| Crystal | Space group | Theory | Result | measured |
|---|---|---|---|---|
| trigonal K3NaCr2O8 | - | r2SCAN meta-GGA | C11 63.0 GPa; C12 21.6 GPa; C13 15.2 GPa; C33 82.8 GPa; C44 15.9 GPa; C14 -4.5 GPa | C11 = 60.4 GPa (295 K, ultrasonic pulse-echo), C33 = 64.4 GPa (295 K, ultrasonic pulse-echo), C44 = 15.1 GPa (295 K, ultrasonic pulse-echo) |
| ordered HfSe1.5S0.5 | No. 31 | r²SCAN+rVV10 | C11 129 GPa; C12 26.1 GPa; C13 8.4 GPa; C22 129 GPa; C23 8.5 GPa; C33 34.4 GPa | - |
| Gd2OSe2 | No. 62 | r2SCAN meta-GGA | C11 104 GPa; C12 38.3 GPa; C13 43.8 GPa; C22 144 GPa; C23 45.3 GPa; C33 143 GPa | - |
| FeSi | P21/c | r2SCAN meta-GGA | C44 136 GPa; C55 106 GPa; C66 139 GPa; C15 0.8 GPa; C25 15.9 GPa; C35 -7.1 GPa | - |
| Rb2Ti4H3F21 | No. 2 | r2SCAN meta-GGA | C24 -2.2 GPa; C25 0.6 GPa; C26 1.1 GPa; C34 0.7 GPa; C35 -0.8 GPa; C36 1.9 GPa | - |
| Sr2Zn4AlSi3 | No. 115 | r2SCAN meta-GGA | C11 119 GPa; C12 45.2 GPa; C13 38.2 GPa; C33 144 GPa; C44 43.4 GPa; C66 46.8 GPa | - |
| Y3ScGe2C | No. 71 | r2SCAN meta-GGA | C11 195 GPa; C12 26.5 GPa; C13 41.6 GPa; C22 200 GPa; C23 29.7 GPa; C33 181 GPa | - |
| LaCo3SiB | P6/mmm | r2SCAN meta-GGA | C11 236 GPa; C12 163 GPa; C13 103 GPa; C33 358 GPa; C44 91.2 GPa | - |
| SrAgP3O9 | No. 2 | r2SCAN meta-GGA | C44 19.7 GPa; C55 21.1 GPa; C66 23.2 GPa; C14 5.6 GPa; C15 0.0 GPa; C16 -24.4 GPa | - |
| CH8N3O3P | No. 4 | r²SCAN+rVV10 | C44 14.9 GPa; C55 3.3 GPa; C66 11.0 GPa; C15 1.3 GPa; C25 0.4 GPa; C35 -1.9 GPa | - |
| ordered Ta0.8Nb0.2Mn | No. 123 | r2SCAN meta-GGA | C11 496 GPa; C12 127 GPa; C13 127 GPa; C33 495 GPa; C44 95.3 GPa; C66 95.7 GPa | - |
| C14H18O2 | No. 2 | r²SCAN+rVV10 | C24 -0.2 GPa; C25 -0.2 GPa; C26 0.6 GPa; C34 -1.5 GPa; C35 0.5 GPa; C36 -1.3 GPa | - |
| MgSn(BO3)2 | R-3 | r2SCAN meta-GGA | C11 350 GPa; C12 105 GPa; C13 80.6 GPa; C33 204 GPa; C44 73.0 GPa; C14 21.4 GPa | - |
| MgCo5(P2O7)4 | No. 2 | r²SCAN+U | C45 6.6 GPa; C46 0.0 GPa; C56 -0.1 GPa | - |
| rock-salt zirconium monoarsenide | - | r2SCAN meta-GGA | C11 306 GPa; C12 35.8 GPa; C44 41.0 GPa | - |
| Y7In3N2 | No. 65 | r2SCAN meta-GGA | C44 49.2 GPa; C55 63.7 GPa; C66 40.1 GPa | - |
| CaCoGe2O6 | No. 15 | r²SCAN+U | C44 53.8 GPa; C55 38.5 GPa; C66 56.2 GPa; C15 18.2 GPa; C25 9.0 GPa; C35 12.2 GPa | - |
| Cs2Ba2(CO3)3 | No. 199 | r2SCAN meta-GGA | C11 72.2 GPa; C12 25.3 GPa; C44 11.3 GPa | - |
| AgMoO2(PO4) | No. 14 | r2SCAN meta-GGA | C44 25.4 GPa; C55 15.4 GPa; C66 26.9 GPa; C15 5.9 GPa; C25 -3.2 GPa; C35 -1.2 GPa | - |
| La6P2OSe3 | C2/m | r²SCAN+rVV10 | C11 173 GPa; C12 29.6 GPa; C13 36.6 GPa; C22 138 GPa; C23 72.3 GPa; C33 128 GPa | - |
| C14H15NOS | No. 7 | r²SCAN+rVV10 | C44 6.8 GPa; C55 5.1 GPa; C66 3.7 GPa; C15 -4.8 GPa; C25 -1.8 GPa; C35 -2.0 GPa | - |
| LaYNiRh | Amm2 | r2SCAN meta-GGA | C11 101 GPa; C12 76.0 GPa; C13 74.6 GPa; C22 105 GPa; C23 51.1 GPa; C33 102 GPa | - |
| CaTaRu2 | P4/mmm | r2SCAN meta-GGA | C11 303 GPa; C12 99.7 GPa; C13 71.7 GPa; C33 192 GPa; C44 60.0 GPa; C66 69.6 GPa | - |
| AgNb2PS10 | C2/c | r²SCAN+rVV10 | C46 -2.9 GPa | - |
| Hf4CoAu | No. 123 | r2SCAN meta-GGA | C11 238 GPa; C12 63.1 GPa; C13 115 GPa; C33 171 GPa; C44 80.5 GPa; C66 57.3 GPa | - |
| ZrMoP | No. 189 | r2SCAN meta-GGA | C11 358 GPa; C12 142 GPa; C13 128 GPa; C33 346 GPa; C44 139 GPa | - |
| In2AlN3 | Cmc21 | r2SCAN meta-GGA | C11 280 GPa; C12 122 GPa; C13 97.5 GPa; C22 273 GPa; C23 99.3 GPa; C33 275 GPa | - |
| P4N4Cl8 (K form) | - | r²SCAN+rVV10 | C16 -3.6 GPa | - |
| Y2Pt8As | No. 38 | r2SCAN meta-GGA | C44 35.8 GPa; C55 59.5 GPa; C66 61.4 GPa | - |
| CaPdTe | No. 186 | r2SCAN meta-GGA | C11 127 GPa; C12 90.2 GPa; C13 23.7 GPa; C33 63.0 GPa; C44 19.7 GPa | - |
| Ta2NbW | No. 123 | r2SCAN meta-GGA | C11 300 GPa; C12 195 GPa; C13 173 GPa; C33 316 GPa; C44 52.1 GPa; C66 74.7 GPa | - |
| GaAsO4 (gallium orthoarsenate) | No. 20 | r2SCAN meta-GGA | C44 38.2 GPa; C55 38.3 GPa; C66 20.2 GPa | - |